DFT results

Formula	Space group	System	Theory	Remark	Result	measured
ZnInGeAs3	Cm	-	HSE06 + spin-orbit coupling	-	carrier concentration n = p in the undoped material at room temperature 6.4e+15 per cm³; carrier concentration n = p in the undoped material at 600 K 3.8e+17 per cm³; carrier concentration n = p in the undoped material at 900 K 2.8e+18 per cm³	-
trigonal Se	-	electrons	r2SCAN + spin-orbit coupling	The undoped crystal's own electrons and holes change the coefficient by 10 μV/K or more up to 10¹⁸ per cm³ at 900 K, and the second set's often at heavier doping and lower temperature too. Those values hang on the gap, and on giving electrons and holes the same relaxation time. r2SCAN usually makes a gap too narrow. HSE06 gives these bands a gap of 1.54 eV	largest ratio of power factor to scattering time at room temperature 9.5 ×10¹⁰ W/(m K² s); largest ratio of power factor to scattering time at 600 K 35 ×10¹⁰ W/(m K² s); largest ratio of power factor to scattering time at 900 K 64 ×10¹⁰ W/(m K² s)	-
hexagonal Ni5Si3	P6_3/mcm, No. 193	-	r²SCAN	-	ΔE_f -0.48 eV atom⁻¹	-
monoclinic Sn3NiMg	C2/m, No. 12	119Sn Mössbauer spectrum	r²SCAN	-	mean isomer shift δ with respect to CaSnO3 or SnO2 2.40 mm/s	-
monoclinic C4H12CuN2O6	C2/c, No. 15	-	r2SCAN+rVV10	-	E_above_hull 125 meV/atom; E_coh per atom 4.27 eV atom⁻¹; density ρ 2.08 g/cc	-
orthorhombic Zn3CuSr	Cmcm, No. 63	-	r²SCAN	-	bare plasma frequency ω_pl 5.07 eV; square root of the mean-square Fermi velocity 6.19 ×10⁵ m/s; resistivity–mean free path product (ρλ) 13.3 ×10⁻¹⁶ Ω m²; smallest intraband plasma frequency 4.42 eV; maximum plasma energy ħω_p 5.51 eV; product of resistivity and electron mean free path along the most favourable axis 11.5 ×10⁻¹⁶ Ω m²	-
monoclinic Ga2ZnMg8	C2/m, No. 12	-	r²SCAN	-	orbital-resolved DOS at E_F for Zn 3d (eV⁻¹ per Zn atom) 0.004; orbital-resolved DOS at E_F for Ga 4s (eV⁻¹ per Ga atom) 0.041; orbital-resolved DOS at E_F for Ga 4p (eV⁻¹ per Ga atom) 0.53	-
ScNiRu2Ga4	R-3m	-	r²SCAN	-	rigidity modulus 44.5 GPa; elastic modulus (E) 118 GPa; Poisson's ratio ν 0.33; density ρ 8.32 g/cc; B 87.7 GPa; universal elastic anisotropy index 5.4	-
orthorhombic Zn3AuSc2	Fmmm, No. 69	-	r²SCAN	-	density of states at the Fermi energy 0.46 per eV per atom	-
monoclinic ZnMgSi2N4	Pc, No. 7	-	HSE	-	calculated min. direct gap 5.50 eV; density ρ 4.02 g/cc; ΔE vs. competing phases -3 meV/atom	-
LaCd(110)/CuCl(110)	-	-	r2SCAN+rVV10	this method failed a lab check: work of separation	interfacial work of separation 1.68 J/m²	-
rhombohedral Al5NAs2Sb2	R3m, No. 160	-	MS1	-	electronic density of states near the Fermi level (within about 0.2 eV) 0.094 states/eV per atom	-
orthorhombic W2B3	Cmcm, No. 63	-	MACE-MPA-0 (machine-learned potential)	without LO-TO splitting	maximum zone-center phonon frequency (no LO-TO splitting) 798 cm-1	-
cubic ZnFeMnMo	F-43m, No. 216	using the MoMnFeAl cell parameters	GGA-PBEsol	-	average nearest-neighbor distance 2.508 Å; mean distance d_avg of the 8 nearest atoms from the Zn site 2.508 Å	-
orthorhombic Ag2CuPd6	Fmmm, No. 69	-	r²SCAN	-	density of states at the Fermi energy 0.76 per eV per atom	-
NdCoAl4	Pmma	-	r²SCAN	-	compression modulus 98 GPa	-
rhombohedral CsPbH3F6	R-3, No. 148	-	r²SCAN	-	conduction-band effective mass 1.50 mₑ	-
Nb2Se(100)/Ag2GeO3(001)	-	-	r2SCAN+rVV10	-	minimum distance across the interface d_min 2.07 Å; interface dipole potential step ΔV -1.64 eV	-
monoclinic Zn3SeS2	Cc, No. 9	evaluated at temperature T = 600 K	r²SCAN	-	phonon frequency below which 50% of the heat is carried 43 cm-1; phonon frequency below which 90% of the heat is carried 81 cm-1	-
rhombohedral Al2Ca3O6	R-3, No. 148	-	r2SCAN+rVV10	-	compression modulus 116 GPa	-
orthorhombic Hg2RbBSe4	I222, No. 23	-	r2SCAN+rVV10	-	conduction-band effective mass 0.17 mₑ	-
tetragonal Ni4PdPtFe6	P4mm, No. 99	-	PBEsol+DMFT	-	maximum long-time d-shell magnetic moment in the paramagnetic phase 2.458 μ_B; largest unscreened (instantaneous) d-shell local moment 2.717 μ_B	-
cubic TiTlLi3S4	P-43m, No. 215	Ti_Li, in the growth limit that most favours this defect	r2SCAN+rVV10 with HSE06 band edges	-	defect formation energy E^f for a mid-gap Fermi level 1.31 eV	-
hexagonal Al3CoIr2Ti3	P-62m, No. 189	-	GGA-PBEsol	-	electronic density of states near the Fermi level (within about 0.2 eV) 0.520 states/eV per atom; spin polarisation in the vicinity of the Fermi level 19.63 %; Voigt–Reuss–Hill shear modulus 76.38 GPa; E_VRH 201.2 GPa; elastic modulus C11 298.8 GPa; elastic modulus C12 155.3 GPa	-
titanite-type AlCaSiO4F	-	Ce_Ca, in the growth limit that most favours this defect	r2SCAN with HSE06 band edges	-	defect formation energy at the valence band maximum (q = +2) -5.71 eV; defect formation energy at the valence band maximum (q = +1) -3.78 eV; defect formation energy at the valence band maximum (q = 0) 2.78 eV; defect formation energy at the valence band maximum (q = -1) 9.76 eV; defect formation energy at the valence band maximum (q = -2) 16.93 eV; defect formation energy at the valence band maximum (q = -3) 24.12 eV	-
monoclinic Co2Y3Si4	C2/m, No. 12	-	r²SCAN	-	compression modulus 107 GPa	-
sphalerite ZnTe	-	under biaxial strain of +2.25% in the (111) plane	PET-OMAD-S (machine-learned potential)	-	mean atomic volume 28.9 A^3/atom	unstrained ZnTe (F-43m): volume = 28.08 Å³/atom (diffraction)
HgScPuO6	P-31c	-	r²SCAN	-	average net Bader charge per Hg atom 1.24 e; average net Bader charge per Sc atom 2.09 e; average net Bader charge per Pu atom 2.73 e; average net Bader charge per O atom -1.01 e	-
tetragonal InAgCaF6	P4_2nm, No. 102	-	r²SCAN	without LO-TO splitting	maximum zone-center phonon frequency (no LO-TO splitting) 527 cm-1	-
tetragonal Ga2SiS	I-42d, No. 122	V_S	r2SCAN with HSE06 band edges	further charges may be stable	charge-state transition level (2+/0) referenced to the VBM 0.58 eV; charge-state transition level (2+/0) under the CBM 1.54 eV; charge-state transition level (0/2−) referenced to the VBM 1.27 eV; charge-state transition level (0/2−) under the CBM 0.85 eV	-
BaLaAlTiO6	P4mm	-	HSE	-	calculated band-gap energy 3.20 eV	-
tetragonal Rh4La2GeSi3	P-4m2, No. 115	-	r²SCAN	-	average net Bader charge per La atom 1.59 e; average net Bader charge per Rh atom -1.04 e; average net Bader charge per Ge atom 0.06 e; average net Bader charge per Si atom 0.30 e	-